* non-crystalline Na₂O-K₂O-BaO-Al₂O₃-P₂O₅ (15.9 mol% BaO, 13.5 mol% K₂O, 12.1 mol% Na₂O and 4.3 mol% Al₂O₃, balance P₂O₅): r2SCAN+rVV10 (remark: a learned potential made the glass) density 2.85 g/cm³
* Sr-Pt-Cu compound Sr₄Pt₂Cu (space group #166): DFT (r2SCAN) elastic constant (C11) 61.6 GPa, elastic constant (C12) 29.1 GPa, elastic constant (C13) 31.0 GPa, elastic constant (C33) 56.5 GPa, elastic constant (C44) 22.0 GPa, elastic constant (C14) 5.9 GPa
* CsAg3Ca4Br12 (space group Im-3): r2SCAN+rVV10 calculated band gap 3.30 eV
* bismuth magnesium manganese oxide Bi₂MgMnO₆ (space group #14): r2SCAN+U elastic constant (C11) 281 GPa, elastic constant (C12) 108 GPa, elastic constant (C13) 110 GPa, elastic constant (C22) 133 GPa, elastic constant (C23) 49.0 GPa, elastic constant (C33) 235 GPa
* HfSe₂S (space group #11): r2SCAN+rVV10 electrons per atom (filled shells, Hf 5d) 2.7, electrons per atom (filled shells, Se 4p) 4.2, band centre from the valence band top (filled shells, Se 4p) -2.88 eV, electrons per atom (filled shells, S 3p) 4.6, band centre from the valence band top (filled shells, S 3p) -2.93 eV
* La3CuGeS7 (space group P63): DFT (r2SCAN) rms displacement at 298 K (S, c) 0.096 Å, rms displacement at 298 K (S, perpendicular to c) 0.091 Å
* ordered BiAsS₀.₅Te₂.₅ (space group #160): rVV10 lowest optical phonon at the zone centre (negative if imaginary) 17.49 cm⁻¹
* ordered Cu₂Zn₀.₅Cd₀.₅SnS₄ (space group #5), -1% biaxial strain in the (001) plane: DFT (r2SCAN) volume 20.3 Å³ per atom
* lanthanum tin germanide LaSn₂Ge (space group #123): DFT (r2SCAN) electrons per atom (filled shells, Sn 5p) 2.3, band centre from the Fermi level (filled shells, Sn 5p) -2.86 eV, electrons per atom (filled shells, Ge 4s) 1.6, band centre from the Fermi level (filled shells, Ge 4s) -7.97 eV, electrons per atom (filled shells, Ge 4p) 2.5, band centre from the Fermi level (filled shells, Ge 4p) -2.40 eV
* SmMn2Si2 (space group I4/mmm): DFT (r2SCAN) field gradient Vzz (Mn) 0.06 ×10²¹ V/m², field gradient's asymmetry (Mn) 0.00, quadrupole coupling size (Mn) 0.514 MHz, highest NQR line (Mn) 0.154 MHz, field gradient Vzz (Si) 2.41 ×10²¹ V/m², field gradient's asymmetry (Si) 0.00
* 15R-zinc sulfide, Sb_Zn defect (site 2 of 5), 5% Sb: r2SCAN0 net spin moment of the cell 1 μB, largest spin moment on one atom 0.328 μB
* non-crystalline lanthanum-oxygen (40 at.% La and 60 at.% O), Hᵢ defect, mean over sites, Fermi level at the valence band's top, against H2 molecules: DFT (r2SCAN) (remark: the same calculation in HSE06 failed its lab check; a learned potential made the glass) formation energy (charge +1) -2.44 eV, formation energy (charge 0) 0.96 eV, formation energy (charge -1) 2.48 eV
* Cs10Te4S (space group I4/m): r2SCAN+rVV10 energy of formation -1.23 eV per atom
* strontium gadolinium chromium oxide SrGdCrO₄ (space group #107): r2SCAN+U largest spin moment within a sphere 6.85 μB
* sodium copper hafnium chloride NaCu₂HfCl₈ (space group #2): r2SCAN+rVV10 energy of formation -1.55 eV per atom
* rubidium magnesium hydride Rb₄Mg₃H₁₀ (space group #64), V_Rb defect, site 8f at 0 0.24 0.1: hybrid DFT (HSE06) transition level above valence band (+1/-1) 1.76 eV, transition level below conduction band (+1/-1) 2.71 eV
* ferroelectric LiTaO3 (space group R3c), Ti on Ta's site, in the growth that favours it most: r2SCAN with HSE06 band edges formation energy with Fermi level at valence band top (charge +2) -0.47 eV, formation energy with Fermi level at valence band top (charge 0) 2.00 eV, formation energy with Fermi level at valence band top (charge -1) 3.02 eV, formation energy with Fermi level at valence band top (charge -2) 7.92 eV
* Y4PdPt3 (space group Pm), (001) surface, ending in Y over Pd: DFT (r2SCAN) work function 2.51 eV
* Cs6HCl2F3 (space group C2/m): r2SCAN+rVV10 energy above hull 39 meV/atom, cohesive energy 3.27 eV/atom, density 4.03 g/cm³
* sodium silver arsenide Na₃Ag₃As₂ (space group #166): DFT (r2SCAN) energy above hull 16 meV/atom, cohesive energy 2.55 eV/atom, density 4.85 g/cm³
* RbScGeBr₃Cl₃ (space group #1): DFT-PBEsol lowest optical phonon at the zone centre (negative if imaginary) 24.03 cm⁻¹, mean electronic relative permittivity 3.549, long-wavelength refractive index (mean over directions) 1.884
* Sc-Ru-Ag compound Sc₂RuAg₂ (space group #139): hybrid DFT (HSE06) volume 17.9 Å³ per atom
* wurtzite beryllium oxide, B_Be–V_Be complex: hybrid DFT (HSE06) (remark: some electrons of B_Be–v_Be(-5) may be the host's own; B_Be–v_Be(-5) may not be converged) transition level above valence band (-3/-5) 9.28 eV, transition level below conduction band (-3/-5) 0.30 eV
* ScBr₂Cl (space group #12): DFT (r2SCAN) calculated band gap 3.48 eV
* Cu-Au-In compound Cu₂AuIn (space group #123): hybrid DFT (HSE06) bulk modulus 115 GPa
* calcium zirconium oxide Ca₂ZrO₄ (space group #61): an estimate of Ce³⁺'s light (PBEsol ΔSCF and a learned potential's force constants) estimated Stokes shift of Ce³⁺ 0.42 eV, estimated width of each of Ce³⁺'s two emission bands at 300 K 267 meV
* thallium erbium thulium telluride Tl₃ErTm₂Te₆ (space group #12): r2SCAN+rVV10 (remark: 4f levels left out) energy above hull 0.0 meV/atom, density 7.83 g/cm³, formation energy with spin-orbit coupling -1.173 eV/atom
* lanthanum yttrium antimonide La₅YSb₆ (space group #12): DFT (r2SCAN) density of states within about 0.4 eV of the Fermi level 0.116 states/eV per atom
* yttrium palladium borocarbide(001) surface (space group #139), terminated by a half layer of Pd, with B beneath: DFT (r2SCAN) work function 4.18 eV
* barium nickel fluoride (space group #36): r2SCAN+U spin moment of Ni 1.73 μB [experiment: ordered moment 1.96 μB (for Ni, 4.2 K, powder neutron diffraction)]
* ordered Sc₀.₅In₀.₅N (space group #156), Ca_Sc defect (site 2 of 2), 1 in 8: MS-PBEl net spin moment of the cell 0.998 μB, largest spin moment on one atom 0.178 μB
* FeB-type titanium monosilicide, +0.5% biaxial strain in the (001) plane: DFT-PBEsol lowest optical phonon at the zone centre (negative if imaginary) 171.2 cm⁻¹